First-principles data

With PET-OMat-S (machine-learned potential), we obtain for CaC2-type yttrium dicarbide (-1% strain applied along the [110] axis) a volume of 14 Å³/atom. Experiment gives unstrained YC2 (I4/mmm) a volume of 13.95 Å³/atom (diffraction).
Calculations on Co2Sn3S3 (space group R-3) with r2SCAN yield a volume of 19 Å³/atom.
With r2SCAN, we obtain for CdCu7O8 (space group P3m1) (ε_biax = -1.5% in the (0001) plane) a volume of 12 Å³/atom.
With r2SCAN, we obtain for BaScCuTe3 (space group P21/m) a volume of 31 Å³/atom.
Calculations on CdZn4STe4 (space group Imm2) with SG4 yield a volume of 27 Å³/atom.
With r2SCAN, we obtain for Sc4PtCu2Zn (space group R-3m) a volume of 18 Å³/atom.
With r2SCAN, we obtain for Sr2Al2Se5 (space group Ima2) a volume of 27 Å³/atom.
Calculations on Ba2AuAl3 (space group Fmmm) with r2SCAN yield a volume of 30 Å³/atom.
Calculations on CaLaMg17 (space group R3m) with r2SCAN yield a volume of 25 Å³/atom.
With r2SCAN, we obtain for Ti6O (space group P-31m) a volume of 15 Å³/atom. When Ti6O (P-31m) is measured, the volume is 15.43 Å³/atom (diffraction).
Calculations on Cu2Au3Ga2 (space group C2/m) with r2SCAN yield a volume of 15 Å³/atom.
Calculations on Co5RhS8 (space group F-43m) with r2SCAN yield a volume of 15 Å³/atom.
With r2SCAN, we obtain for La2MgRh4Sb3 (space group P-4m2) a volume of 21 Å³/atom.
Calculations on Zn3HgS3Se (space group Amm2) with HSE06 yield a volume of 22 Å³/atom.
With LDA, we obtain for LiTcCl6 (space group C2/m) a volume of 20 Å³/atom.
With r2SCAN, we obtain for Rh3Sn4 (space group C2/m) a volume of 20 Å³/atom.
With r2SCAN, we obtain for LaCu4Zn2 (space group I4/mmm) a volume of 15 Å³/atom.
With PBEsol, we obtain for Al4N3As (space group Pmm2) a volume of 13 Å³/atom.
With r2SCAN, we obtain for Tl2La4Ag4Te9 (space group C2/m) a volume of 33 Å³/atom.
With HSE06+D3, we obtain for C18H10Cl2O2Te2 (space group P21/c) a volume of 13 Å³/atom.
Calculations on Ti2GaSb3 (space group P-4m2) with r2SCAN yield a volume of 20 Å³/atom.
Calculations on BaPdZn2 (space group R-3m) (ε_biax = +3.6% in the (0001) plane) with PET-OMAD-S (machine-learned potential) yield a volume of 25 Å³/atom.
Calculations on Ba3FeTa2O9 (space group P-3m1) (ε_biax = -1.5% in the (0001) plane) with r2SCAN+rVV10 yield a volume of 13 Å³/atom.
Calculations on MgCdPb2O4 (space group Pmm2) with rev-vdW-DF2 yield a volume of 18 Å³/atom.